{"compound": "trigonal PbBiTe", "space_group": "P3m1", "method": "r2SCAN+rVV10", "density [g/cm³]": 9.12, "energy above competing phases [meV/atom]": 321, "cohesive energy [eV/atom]": 2.72, "states at Fermi level [per eV per atom]": 0.64}
{"compound": "cubic Ca3SnS4", "space_group": "Pm-3m", "method": "r2SCAN+rVV10", "mean electron effective mass [electron masses]": 0.23}
{"compound": "cubic Rb2S", "system": "biaxially strained by +1.2% in the (110) plane", "method": "DFT-PBEsol", "energy relative to the unstrained cell [meV/atom]": 0.606, "mean in-plane stress, positive in tension [GPa]": 0.343}
{"compound": "monoclinic Pb2CuO2Br2", "space_group": "P21/m", "method": "r2SCAN+rVV10", "density [g/cm³]": 7.48, "energy above competing phases [meV/atom]": 93, "cohesive energy [eV/atom]": 3.71}
{"compound": "tetragonal GeO2", "space_group": "P42/mnm", "system": "lattice fixed to that of OsO2", "method": "DFT-PBEsol", "lowest optical phonon at the zone centre (negative if imaginary) [cm⁻¹]": 130.2}
{"compound": "wurtzite ZnS", "space_group": "P63mc", "method": "DFT-HSE06", "net magnetic moment [μB per atom]": 0.00}
{"compound": "orthorhombic La4NiPbSb3", "space_group": "Immm", "method": "DFT-r2SCAN", "largest atomic moment [μB]": 0.51, "magnetisation [T]": 0.00, "size of the spin polarisation at Fermi level [%]": 0.0, "lead of parallel spins over the best other order [meV per magnetic atom]": -5}
{"compound": "full-Heusler Ru2MnSb", "method": "DFT-PBEsol", "mean linear thermal expansion at 300 K in the full quasi-harmonic approximation by PBEsol [10⁻⁶/K]": 8.6, "share of the other modes' expansion at 300 K that stiffening modes cancel, by PBEsol [%]": 0.0}
{"compound": "hexagonal UScB4", "space_group": "P6/mmm", "method": "DFT-r2SCAN", "density [g/cm³]": 8.52, "energy above competing phases [meV/atom]": 2, "cohesive energy [eV/atom]": 6.46, "states at Fermi level [per eV per atom]": 0.48}
{"compound": "orthorhombic TiSnSe3", "space_group": "Pnma", "method": "r2SCAN+rVV10", "density [g/cm³]": 5.45, "energy above competing phases [meV/atom]": 15, "cohesive energy [eV/atom]": 4.26}
{"compound": "cubic ScMg3", "space_group": "Pm-3n", "method": "DFT-r2SCAN", "net magnetic moment [μB per atom]": 0.00}
{"compound": "monoclinic La2CoIrO6", "space_group": "P21/c", "method": "r2SCAN+U", "density [g/cm³]": 8.25, "energy above competing phases [meV/atom]": -9}
{"compound": "trigonal Na2PtF6", "space_group": "P321", "method": "DFT-r2SCAN", "density [g/cm³]": 4.62, "energy above competing phases [meV/atom]": -164, "cohesive energy [eV/atom]": 3.76}
{"compound": "C15 ZrCo2", "space_group": "Fd-3m", "method": "DFT-PBE", "net magnetic moment [μB per atom]": 0.09}
{"compound": "cubic PtPbBi", "space_group": "P213", "method": "DFT-r2SCAN", "density [g/cm³]": 13.04, "energy above competing phases [meV/atom]": 57, "cohesive energy [eV/atom]": 3.79, "states at Fermi level [per eV per atom]": 0.66}
{"compound": "rhombohedral Li2CoTeO6", "space_group": "R-3", "method": "r2SCAN+U", "density [g/cm³]": 5.30, "energy above competing phases [meV/atom]": 141}
{"compound": "CoVO(PO4)", "space_group": "C2/c", "method": "r2SCAN+U", "volume [Å³ per atom]": 11.1}
{"compound": "cubic KNiH3", "space_group": "Pm-3m", "method": "r2SCAN linear response, Monte Carlo", "Néel temperature by linear response [K]": 725}
{"compound": "tetragonal Fe2V4O13", "space_group": "P4/m", "method": "r2SCAN+U", "volume [Å³ per atom]": 21.5, "lab value": "Fe2V4O13 (P21/c): volume = 14.63 Å³/atom (153 K, diffraction)"}
{"compound": "monoclinic Cu2NiO3", "space_group": "C2/m", "system": "temperature: 1200", "method": "PET-OMat", "difference between the largest and the smallest expansion along the cell's axes, from 300 K to 1200 K, in dynamics under a universal potential [10⁻⁶/K]": 14.0}
{"compound": "monoclinic MgZnO2", "space_group": "Cm", "method": "DFT-PBEsol", "shear modulus (Hill average) [GPa]": 42.44, "Young's modulus (Hill average) [GPa]": 115.0, "highest zone-centre vibration of the computed cell [cm⁻¹]": 545.2, "energy of mixing from ZnO and MgO in the P63mc structure [meV/atom]": -7.181, "Poisson's ratio (Hill average)": 0.355, "longitudinal speed of sound in a polycrystal [km/s]": 6.662}
{"compound": "cubic LuN", "space_group": "Fm-3m", "method": "DFT-PBEsol", "lattice constant a [Å]": 4.709, "density [g/cm³]": 12.02, "mean distance to the nearest neighbour [Å]": 2.355, "mean distance from Lu to its 6 nearest neighbours [Å]": 2.355, "lab value": "a = 4.76 Å (NaCl type), density = 11.52 g/cm³ (X-ray density)"}
{"compound": "rhombohedral TiMoN", "space_group": "R3m", "method": "DFT-PBEsol", "bulk modulus [GPa]": 245}
{"compound": "tetragonal GaAl2P2As", "space_group": "I-4m2", "method": "DFT-PBE", "formation energy [eV per atom]": -0.50}